First-principles data

Ag₃(AsO₄)₂ [P1̄]
functional: r²SCAN
average volume per atom: 14 Å^3/atom

Rb₂CaMgBi₂ [P4̄m2]
functional: HSE
calculated largest eigenvalue gap in the neighborhood of the Fermi level: 1.059 eV
calculated gap between the highest occupied and lowest unoccupied levels: 1.059 eV

Y₂InC [P6₃/mmc]
functional: r²SCAN
mean net atomic charge of Y from Bader analysis: 1.71 e
mean net atomic charge of In from Bader analysis: -1.10 e
mean net atomic charge of C from Bader analysis: -2.31 e

CsNO₂ [P3₁21], K-on-Cs substitution (K_Cs)
functional: r2SCAN with HSE06 band edges
trap level E_t − E_v (1+/0): 1.45 eV
trap depth E_c − E_t (1+/0): 2.84 eV

CoSb₂O₃I₂ [P1̄]
functional: HSE
calculated energy band gap: 3.0 eV

Bi₂S₃ [R3̄m]
functional: GGA-PBEsol
average volume per atom: 23 Å^3/atom
expt.: Bi2S3 (Pnma): volume = 24.91 Å³/atom (diffraction)

Y₃Mg₃PdCuGa [P6̄]
functional: r²SCAN
yttrium electric field gradient (V_zz): 4.10 ×10²¹ V/m²
EFG asymmetry parameter η at the Y site: 0.10
magnesium electric field gradient (V_zz): 0.09 ×10²¹ V/m²
EFG asymmetry parameter η at the Mg site: 0.51
Mg NQCC (absolute value): 0.443 MHz
highest Mg NQR frequency: 0.127 MHz

LiHfNO [P6̄m2]
functional: rMS-RPBEl
directionally averaged hole effective mass (harmonic mean): 1.255 mₑ

CsScVI₆ [P312]
functional: HSE
largest sphere-integrated V moment magnitude: 2.69 μB

WRhZn [P4/nmm]
functional: r²SCAN
tungsten electric field gradient (V_zz): -3.76 ×10²¹ V/m²
EFG asymmetry parameter η at the W site: 0.00
rhodium electric field gradient (V_zz): 1.93 ×10²¹ V/m²
EFG asymmetry parameter η at the Rh site: 0.00
zinc electric field gradient (V_zz): 1.23 ×10²¹ V/m²
EFG asymmetry parameter η at the Zn site: 0.00

junction between PbGe₀.₅Hf₀.₅O₃ and KNbO₃ on a (001) KNbO₃ substrate
functional: a dielectric-dependent hybrid+SOC
VBO (PbGe0.5Hf0.5O3 − KNbO3): 0.667 eV
calculated bandgap of PbGe0.5Hf0.5O3: 3.339 eV
calculated bandgap of KNbO₃: 2.889 eV

LaMgAu₂Ga [I4̄m2]
functional: r²SCAN
La 5d partial density of states at the Fermi level per eV per La atom: 1.02
La 4f partial density of states at the Fermi level per eV per La atom: 0.14
Au 5d partial density of states at the Fermi level per eV per Au atom: 0.091
Ga 4s partial density of states at the Fermi level per eV per Ga atom: 0.049
Ga 4p partial density of states at the Fermi level per eV per Ga atom: 0.87

TlBi3F10 [Fm-3m]
functional: r2SCAN shifted to the HSE06 gap+SOC
direct absorption onset at α = 10 μm⁻¹: 5.00 eV
optical absorption coefficient for vertical transitions at a wavelength of 589 nm: 0.00 per μm
maximum theoretical PV efficiency for a 0.5-micrometer-thick absorber (direct absorption only): 0.0 %

La2Co2O3S2 [I4/mmm]
functional: r²SCAN
remark: not the ground state
lowest optical phonon frequency at Γ (imaginary shown as negative): 70.16 cm⁻¹

HfI₄ [P2/c], Zr-on-Hf substitution (Zr_Hf), doped with 25% zirconium
functional: HSE06+D3
length of lattice vector a: 7.345 Å
length of lattice vector b: 8.725 Å
c-axis lattice parameter: 7.086 Å
⟨d⟩ from the doped site to its 6 NNs: 2.870 Å
relative variation of the volume per atom: 0.440 %

YZr₄O₉ [P1]
functional: r2SCAN and PBEsol+U
remark: signs depend on the cell's orientation
d11: 0.9 pC/N
d12: 8.3 pC/N
d13: -5.5 pC/N
d14: -5.6 pC/N
d15: -7.6 pC/N
d16: 5.7 pC/N